Simulation summary

At the DFT-r2SCAN level, Be$_{4}$SbO$_{7}$ (F-43m, cubic) shows a volume of 9.4 Å³/atom.
In experiments on MgWO4 (P2/c), the volume is 11.00 Å³/atom (diffraction). According to DFT-r2SCAN, wolframite-type MgWO4 (P2/c) has a volume of 10.9 Å³/atom.
At the DFT-r2SCAN level, Zr$_{6}$Co$_{2}$Cu (Immm, orthorhombic) shows a volume of 19.1 Å³/atom.
According to DFT-r2SCAN, Ag3Cd2In (P2/c) has a volume of 19.1 Å³/atom.
Measurements on Ba2FeMoO6 (Fm-3m) find a volume of 13.13 Å³/atom (diffraction). According to r2SCAN+U, Ba2FeMoO6 (Immm) has a volume of 13.5 Å³/atom.
According to DFT-r2SCAN, Na$_{2}$CrSb$_{2}$S$_{6}$ (C2/m, monoclinic) has a volume of 22.4 Å³/atom.
According to SevenNet-l3i5 (machine-learned potential), CuAu-ordered InGaSb$_{2}$ (P-4m2, tetragonal) has a volume of 33.1 Å³/atom.
In experiments on AsO2 (Pnma) at ambient pressure, the volume is 13.63 Å³/atom (diffraction). According to r2SCAN+D3(BJ), AsO$_{2}$ (Pmna, orthorhombic) (under an applied pressure of 4.5 GPa) has a volume of 12.2 Å³/atom.
According to r2SCAN+rVV10, GeSiTe3 (P-31m) has a volume of 29.0 Å³/atom.
At the DFT-r2SCAN level, Au$_{3}$In$_{2}$Sn (P2$_{1}$/m, monoclinic) shows a volume of 22.7 Å³/atom.
According to DFT-r2SCAN, Sc$_{12}$FeIn$_{3}$ (Cmmm, orthorhombic) has a volume of 22.6 Å³/atom.
At the r2SCAN+rVV10 level, Rb$_{3}$Ce$_{3}$MgSe$_{8}$ (R-3m, rhombohedral) shows a volume of 32.6 Å³/atom.
At the DFT-r2SCAN level, Mn$_{2}$Hf$_{3}$Si$_{4}$ (C2/m, monoclinic) shows a volume of 15.1 Å³/atom.
Measurements on SiC (P63mc) find a volume of 10.34 Å³/atom (diffraction). At the DFT-r2SCAN level, 2H-SiC (P6$_{3}$mc, hexagonal) shows a volume of 10.3 Å³/atom.
At the r2SCAN+rVV10 level, RbKCd$_{2}$Cl$_{6}$ (Cmcm, orthorhombic) shows a volume of 30.2 Å³/atom.
At the DFT-r2SCAN level, Au2GeMoO6 (P3) shows a volume of 12.6 Å³/atom.